Computed values

Compound; Space group; System; Theory; Calculated band gap [eV]; lab value
WTe2; P-6m2; -; r2SCAN+rVV10; 1.07; WTe2 (1T'): band gap 0.06 eV (monolayer, film, epitaxial, approximate, spin-orbit gap, STS and ARPES)
rhombohedral B4PBiSb2; R3m, rhombohedral; -; GGA-PBEsol; 0.17; -
ZnGeTeO6; P42nm; -; DD-r2SCANH with spin-orbit coupling; 3.70; -
triclinic C18H12BrNO3; P1, triclinic; -; HSE; 3.24; -
monoclinic Cs2CeSc2S6; C2/m, monoclinic; -; HSE; 2.45; -
orthorhombic CaCuO2; Pnma, orthorhombic; -; r2SCAN+U; 1.41; CaCuO2 (P4/mmm): band gap 1.5 eV
cubic Sr4Ta3VO12; Im-3m, cubic; -; r2SCAN+U; 0.00; -
tetragonal SnSi2; I-4m2, tetragonal; -2% equibiaxial strain in (001); GW (G0W0@r2SCAN); 0.67; -
triclinic C12H10Br2CdN2O4; P-1, triclinic; -; DD-RSH-CAM; 5.24; -
monoclinic C12H10Co2O11S2; C2/c, monoclinic; -; HSE; 3.41; -
tetragonal Si3C; P-4m2, tetragonal; -; r²SCAN; 0.00; -
bcc argon; -; -; LDA+SOC; 8.04; Ar (solid): band gap 14.2 eV (direct)
orthorhombic AuPd3In2; Amm2, orthorhombic; cell parameters taken from AuAg3In2; HSE; 0.00; -
rhombohedral K3Bi3ZrS8; R-3m, rhombohedral; -; r2SCAN+rVV10; 2.19; -
triclinic Na3LiTeO5; P-1, triclinic; -; r²SCAN; 3.17; -
monoclinic SrPd3P; Cm, monoclinic; -; r²SCAN; 0.00; -
rhombohedral Al7N3Sb4; R3, rhombohedral; cell parameters taken from Ga7N3Sb4; v2-sregTM; 0.85; -
monoclinic SnMoSe3Te; Pm, monoclinic; -; r2SCAN+rVV10; 0.00; -
tetragonal Fe2AlSi; P4/mmm, tetragonal; -; HSE; 0.00; -
monoclinic Ca10VO4(PO4)5F2; Pm, monoclinic; -; HSE; 5.63; -
rhombohedral ordered Rb0.5K0.5F; R-3m, rhombohedral; -; HSE; 7.96; -
triclinic Cr5O9; P-1, triclinic; -; HSE; 0.00; -
tetragonal ruthenium monosilicide; P4/nmm, tetragonal; -; GW (G0W0@PBEsol); 0.00; RuSi (P213): band gap 0.31 eV (activated resistivity)
MgAl2Te3Se; P1; -; GW (G0W0@r2SCAN); 3.53; -
Al3CrO6; R3; -; HSE; 5.62; -
orthorhombic Li12As2BiP; Imm2, orthorhombic; -; GGA-PBEsol; 0.27; -
monoclinic Ba2SnF8; C2/m, monoclinic; -; HSE; 6.73; -
cubic NaTaN2; Fd-3m, cubic; -; HSE; 0.96; -
La2Bi2Ti3O12; Aea2; -; HSE; 3.47; -
monoclinic YFe2Br8; Cm, monoclinic; -; HSE; 1.70; -
1T-vanadium ditelluride; P-3m1, trigonal; NSP calculation; LDA (VWN); 0.00; -
CaLaO(BO3); Pnma; -; HSE; 5.49; -